Computed values

Within r2SCAN+rVV10, rock-salt lead(II) telluride in Fm-3m is found to have an incompressibility of 45 GPa. In the lab, it shows a bulk modulus of 45.6 GPa (rock salt, 0 K, ultrasonic wave velocity in single crystal).

Within band alignment in G0W0 (on r2SCAN's bands), the (10-10) surface of Li2BiTaO6 in R3 (remark: from the mean of two faces 0.7 eV apart; a learned potential puts a cut that couldn't be used 0.31 J/m² lower) is found to have a surface ionization energy (G0W0) of 8.56 eV and a depth of the G0W0 conduction band minimum below the vacuum level at the most stable surface of 5.42 eV.

Within HSE06 hybrid DFT, TlTe2 in C2/m (remark: doubtful: it includes the strain energy of another functional's geometry) is found to have a heat of formation of -0.07 eV per atom.

Ge3IrLa2Ni4 in P-4m2 was studied in r2SCAN meta-GGA (remark: metallic, and in good metals electrons carry most of the heat), where its bulk-to-shear modulus ratio equals 3.20, its vl equals 4.40 km s⁻¹, its transverse elastic wave velocity vt equals 2.07 km s⁻¹, its average sound speed v_avg equals 2.33 km s⁻¹, its Debye temperature equals 269 K and its minimum lattice thermal conductivity κ_min equals 0.72 W/mK.

Within r2SCAN meta-GGA, GeO6SiSn in P312 is found to have a heat of formation of -2.17 eV per atom.

Fe5O24P6Sb in P1 was studied in r2SCAN+U, where its elastic stiffness C24 equals -13.5 GPa, its elastic stiffness C25 equals -2.9 GPa, its elastic stiffness C26 equals -21.3 GPa, its elastic stiffness C34 equals -14.2 GPa, its elastic stiffness C35 equals -22.4 GPa and its elastic stiffness C36 equals -5.6 GPa.

Sc3HfZr2Ni6 in C2/m was studied in optB88-vdW, where its calculated bandgap equals 0.00 eV.

gamma-lithium iron(III) oxide was studied in r2SCAN+U (remark: without LO-TO splitting), where its highest optical phonon frequency at Γ equals 535 cm-1.

S6Sc2TeTl2 in C2/m (for T = 300 K) was studied in r2SCAN+rVV10, where its lattice thermal conductivity along the a axis equals 1.5 W/mK, its κph ∥ b equals 1.4 W/mK and its lattice thermal conductivity along the c axis equals 0.72 W/mK.

A Ti interstitial (Ti_i) in rock-salt magnesia (at the defect's most favorable μ limit) was studied in r2SCAN with HSE06 band edges (remark: further charges may be stable), where its formation energy at the VBM for charge state +1 equals 6.81 eV and its formation energy at the VBM for charge state 0 equals 12.92 eV.

Fe3Ta2Mo2O12 in P1 was studied in r2SCAN+U, where its calculated bandgap equals 1.24 eV.

Within HSE06 hybrid DFT, K3HoY2Se6 in C2/m (remark: 4f levels left out) is found to have a calculated bandgap of 2.75 eV.

orthorhombic nickel germanide in Pnma was studied in DFT (PBEsol), where its wavenumber of the lowest-lying optical phonon at the Brillouin zone centre (negative if imaginary) equals 105.8 cm-1.

NaMnI3 in P21/m was studied in r2SCAN+U+rVV10, where its spacing between the uppermost valence band and the next one of like spin equals 0.00 eV.

Within r2SCAN+U, Al7Fe9O24 in P1 is found to have a volume of 10.0 A^3/atom.

Within HSE06 with spin–orbit coupling, electrons in Ca2Ta2O7 in Fd-3m is found to have a maximum power factor divided by relaxation time at 300 K with a Seebeck coefficient magnitude of at least 100 μV/K of 8.6 ×10¹⁰ W/(m K² s).